DFT results

| Formula | Space group | Case | Theory | Result | measured |
|---|---|---|---|---|---|
| AlHAsO4(OH) | Cc, no. 9 | - | r2SCAN+rVV10 | ρ 3.58 g/cc; cohesive energy per atom 4.70 eV per atom | - |
| Zr4CN3 | Pm-3m, no. 221 | Pb at the Zr position (next to 2 C and 4 N), 12.5% Pb | optB88-vdW | average DOS within approximately ±0.4 eV of the Fermi level 0.311 states/eV per atom | - |
| Pb3Te2I2 | C2/m, no. 12 | - | r2SCAN meta-GGA | optical dielectric constant 10.80 | - |
| cubic dilithium sulfide | - | +1.2% biaxial strain in the (111) plane | DFT (PBE) | orientationally averaged effective hole mass (harmonic average) 0.728 m₀ | - |
| IrSn2 (C1) with Sn richness of 0 | - | - | Our DFT code (PBE, five facets) | average surface energy per unit area 0.735 J/m^2; surface share of the most exposed facets 74.6 %; average work function Φ_avg 4.38 eV | - |
| Zn3WN4 | Pmn21 | - | r2SCAN meta-GGA | ρ 7.43 g/cc; decomposition energy (negative if stable) -188 meV per atom; cohesive energy per atom 4.36 eV per atom | - |
| 10^18.6 cm⁻³ Li-doped CuInSe2 from growth at 950 °C, Cu share 0.5 and anion share 0.8 | - | - | VASP (PBEsol) | log10 of the free hole concentration p in cm⁻³ 20.85; log₁₀(compensating charge density/cm⁻³) 20.24; chemical potential excess over saturation -0.818 eV | - |
| HgAlO2 | R-3m, no. 166 | at 8 GPa | DFT (PBEsol) | mean atomic volume 11.0 Å³/atom | - |
| Heusler Ru2NbAl | - | - | PET-OMAD, quasi-harmonic to first order (on a structure that the potential relaxed and DFT didn't) | average linear thermal expansion coefficient at 300 K (machine-learning potential) 6.5 ppm/K; linear thermal expansivity α averaged over 300–1000 K with a machine-learned force field 7.0 ppm/K; Grüneisen parameter γ at 300 K (MLIP) 1.70; lattice thermal expansion coefficient (1/a)(da/dT) at 300 K with an ML potential 6.5 ppm/K; linear thermal expansion coefficient along the b axis at 300 K from a machine-learned potential 6.5 ppm/K; thermal expansion coefficient along the c axis at 300 K from a machine-learned potential 6.5 ppm/K | - |
| vanadium(II) selenide | P63/mmc, no. 194 | on the lattice of NiSe | r2SCAN meta-GGA | magnetization M 1.11 μB/atom | - |
| hexagonal-diamond germanium | P63/mmc, no. 194 | at 3 GPa | r2SCAN meta-GGA | mean atomic volume 22.0 Å³/atom | Ge (Fd-3m) at ambient pressure: volume = 22.63 Å³/atom (298 K, diffraction) |
| GdMgPd2 | Fm-3m, no. 225 | - | DFT (PBE) | maximum local moment m_max 6.97 Bohr magnetons; saturation magnetisation μ_0M_s 0.00 T; absolute spin polarisation at the Fermi level 0.0 %; ferromagnetic stabilization energy relative to the lowest competing magnetic order -7 meV per magnetic atom | - |
| SrYS2 | Fd-3m | - | r2SCAN, for the best-conducting or the mean polarisation | first plasmon energy Ep (best-conducting or mean polarisation) 2.13 eV | - |
| hexagonal tantalum diboride | - | - | rSCAN | mean atomic volume 9.1 Å³/atom | volume = 8.93 Å³/atom (diffraction) |
| ScAg2Mg | Fm-3m | - | PET-OMAD-S (machine-learned potential) | longitudinal wave velocity of the polycrystalline aggregate 4.245 km s⁻¹; transverse sound velocity vt of the polycrystalline aggregate 2.155 km s⁻¹; Debye temperature ΘD from the average sound velocity 272.4 K | - |
| Hf | Fm-3m | - | DFT (PBEsol) | ρ 13.73 g/cc; mean nearest-neighbor separation 3.126 Å; unit-cell parameter a 4.420 Å; min. NN distance for Hf 3.126 Å | Hf (hex, P63/mmc): density = 13.1 g/cm³ |